1. half-Heusler ScNiBi: PBEsol bulk modulus B_0 101 GPa
2. InGa3Al4P8 [R3m]: PET-OMat-S (machine-learned potential) bulk modulus B_0 76 GPa
3. kagome-staircase Ni3V2O8: PBE+U bulk modulus B_0 122 GPa; vs measured: bulk modulus 139 GPa (orthorhombic kagome staircase, 300 K, high-pressure synchrotron powder XRD)
4. Ge1 Ir1 Si1 [Pnma]: PET-OMat-S (machine-learned potential) bulk modulus B_0 152 GPa
5. Fe3 Mn1 Pd1 Pt5 [Pmm2]: MACE-MPA-0 (machine-learned potential) (remark: not the ground state) bulk modulus B_0 197 GPa
6. Co1 O7 Te1 Tl2 [Imma]: r2SCAN+U bulk modulus B_0 152 GPa
7. Cs3Ba2US6 [C2/m]: r2SCAN+rVV10 bulk modulus B_0 34 GPa
8. Sc2CrVO6 [R3]: r2SCAN+U bulk modulus B_0 203 GPa
9. K4 Mn1 Mo3 O12 [P-1]: r2SCAN+U bulk modulus B_0 27 GPa
10. Ca5 Pd2 [C2/c]: r2SCAN bulk modulus B_0 32 GPa
11. Ca3 O4 Zn1 [I4/mmm]: MACE-MPA-0 (machine-learned potential) bulk modulus B_0 109 GPa
12. Ca1 Cu1 Pt1 Y1 [Amm2]: r2SCAN bulk modulus B_0 69 GPa
13. As1 Sb1 Se3 [P21/c]: r2SCAN+rVV10 bulk modulus B_0 20 GPa
14. La1 Pd1 Sc1 Te3 [P21/m]: r2SCAN+rVV10 bulk modulus B_0 56 GPa
15. Mg3Pd2Cu [Cmmm]: r2SCAN bulk modulus B_0 93 GPa
16. Ba4 O10 Sc3 [I4/mmm]: r2SCAN bulk modulus B_0 111 GPa